1. TiCu3 (space group Pm-3m): TPSS net magnetic moment μ 0.29 Bohr magnetons per atom
2. TlAgCeBr6 (space group P-31c): r²SCAN+rVV10 mean Bader basin volume V_Bader of Tl 31.6 Å³, mean Bader basin volume V_Bader of Ag 19.7 Å³, mean Bader basin volume V_Bader of Ce 19.0 Å³, mean Bader basin volume V_Bader of Br 39.3 Å³
3. IrPdZnAl (space group P4mm): r2SCAN DOS at the Fermi level 0.21 per eV per atom
4. rhombohedral RbSmS2(0001) with a monoclinic SrGa4O7(110) overlayer: r²SCAN+rVV10 with HSE06 band edges (remark: 4f levels left out) valence band offset Ev(film) − Ev(substrate) -3.72 eV, conduction band offset Ec(film) − Ec(substrate) -2.44 eV
5. AsTe2 (space group C2/m): PET-OMAD-S+D3(BJ) (machine-learned potential) lowest Γ-point phonon frequency excluding acoustic modes (imaginary reported as negative) 19.24 1/cm
6. NaRhTe2 (space group P-3m1): PBEsol (remark: doubtful) lowest Γ-point phonon frequency excluding acoustic modes (imaginary reported as negative) 126.8 1/cm
7. RbCu2P2S6 (space group P-1): HSE06 max abs(m) in Cu atomic spheres 0.23 μ_B
8. Ag12ZnAl3 (space group P4/mmm): r2SCAN unscreened plasma frequency 7.58 eV, Fermi-surface rms average of vF 11.4 ×10⁵ m/s, ρλ 10.1 ×10⁻¹⁶ Ω m², plasma frequency along the direction where it is lowest 7.32 eV, maximum Drude plasma frequency 7.71 eV, ρλ along the most favorable axis 9.69 ×10⁻¹⁶ Ω m²
9. YCuTe2 (space group P3m1): PET-OMAD-S (machine-learned potential) (remark: without LO-TO splitting) highest optical phonon frequency at Γ 184 1/cm
10. Ir2PdZn3 (space group Cmmm): PET-OMAD-S (machine-learned potential) volume 13.4 Å³/atom
11. RbNaMoO4 (space group P21/m): r2SCAN 4p orbital population per Rb atom (occupied states) 6.0, centre of gravity of the occupied Rb 4p states with respect to the top of the valence band -8.20 eV, 4d orbital population per Mo atom (occupied states) 3.5, centre of gravity of the occupied Mo 4d states with respect to the top of the valence band -3.02 eV, 2p orbital population per O atom (occupied states) 4.9, centre of gravity of the occupied O 2p states with respect to the top of the valence band -1.28 eV
12. Al2GeTe (space group I-42d), (110) surface, ending in Al over GeTe, from the bulk band edges: r²SCAN+rVV10 CBM depth below vacuum 3.77 eV
13. pyroxene CaZnGe2O6, missing zinc atom: r²SCAN with HSE06 band edges PL FWHM (300 K, electron capture, initial charge -1) 0.68 eV
14. RbLiMnBr4 (space group P2_1/m): r²SCAN+U+rVV10 mean Bader basin volume V_Bader of Rb 29.1 Å³, mean Bader basin volume V_Bader of Li 3.9 Å³, mean Bader basin volume V_Bader of Mn 14.8 Å³, mean Bader basin volume V_Bader of Br 41.1 Å³
15. Ag2Nb4O11 (space group R3c): r2SCAN ε_inf 6.09, ε_ion 58.4, index of refraction 2.47, n_max − n_min 0.023, below-bandgap Fresnel reflectance 0.179, optical polarizability 31.1 Å³ per formula unit
16. ScNi4Al8 (space group I4/mmm): r2SCAN bulk modulus K 139 GPa
17. Pd5Li (space group Cmmm): PBEsol (remark: without LO-TO splitting) highest optical phonon frequency at Γ 375 1/cm
18. amorphous Hf0.54Si0.32Zr0.14O2: r²SCAN with HSE06's shift (remark: a learned potential made the glass) calculated Tauc-plot optical bandgap 5.514 eV, index of refraction at 633 nm 1.932
19. NbFe3 (space group Pm-3m), same cell size and shape as VFe3: PBEsol θD from elastic constants 561.1 K
20. HfTi2AlN (space group Cmcm): r2SCAN bulk modulus K 155 GPa
21. Sc2Ir3Al (space group Cmmm), 193Ir Mössbauer spectroscopy: r2SCAN ⟨δ⟩ relative to Ir metal 0.40 mm/s
22. GeF4 (space group I-43m), under 6 GPa pressure: vdW-DF-cx volume 12.8 Å³/atom; vs measured: GeF4 (I-43m) at ambient pressure: volume 16.50 Å³/atom (diffraction)
23. MoPt2-type CrNi2: r²SCAN+rVV10 formation energy 0.10 eV per atom
24. Cu2BeSiS4 (space group I-42m), S vacancy, in the growth that favours it most: r²SCAN with HSE06 band edges formation energy for EF in the middle of the band gap 1.85 eV
25. wurtzite-stannite Cu2MnGeSe4: r2SCAN 4p orbital population per Ge atom (occupied states) 2.2, 4p orbital population per Se atom (occupied states) 4.7, centre of gravity of the occupied Se 4p states with respect to the top of the valence band -3.71 eV
26. SrFe2O(BO3)2 (space group R32): r²SCAN+U closest B–O contact distance 1.37 angstrom, closest Fe–O contact distance 1.78 angstrom, closest Sr–O contact distance 2.54 angstrom
27. LaScPt2Sn2 (space group P-3m1): r2SCAN bare conduction-electron plasma energy Ep 3.91 eV, smallest principal value of unscreened ħω_p 3.57 eV, energy of the lowest-lying plasmon 12.64 eV, solar absorptivity of the opaque material 51 %, visible light transmittance of a 10 nm film 30 %, energy width ΔE of the hyperbolic window 0.00 eV
28. α-Si3N4, aluminum-on-silicon substitution, Wyckoff 6c, x = 0.09, y = 0.83, z = 0.29, in the chemical potential limit that most favors the defect: r²SCAN with HSE06 band edges (remark: further charges may be stable) formation energy for EF in the middle of the band gap 0.02 eV
29. NiScF5 (space group C2/c): r²SCAN+U magnitude of CQ(Sc) 29.7 MHz, highest Sc NQR frequency 6.10 MHz
30. BeAg2GeSe4 (space group Ama2): r2SCAN (remark: doubtful: it includes the strain energy of another functional's geometry) formation energy -0.28 eV per atom
31. LiTlAg2Br6 (space group R3): r²SCAN+rVV10 shifted to the HSE06 gap calculated absorption onset relative to the band gap 0.32 eV, direct optical absorption onset E_onset at 10 μm⁻¹ 1.97 eV, optical absorption coefficient for vertical transitions at a wavelength of 589 nm 13 per μm, ideal solar cell efficiency for a 0.5 μm thick absorber with direct absorption only 25.0 %
32. Ba2AuP (space group Fm-3m): r²SCAN+rVV10 1D u_rms(Ba) at 0 K 0.043 angstrom, 1D u_rms(Au) at 0 K 0.044 angstrom, 1D u_rms(P) at 0 K 0.059 angstrom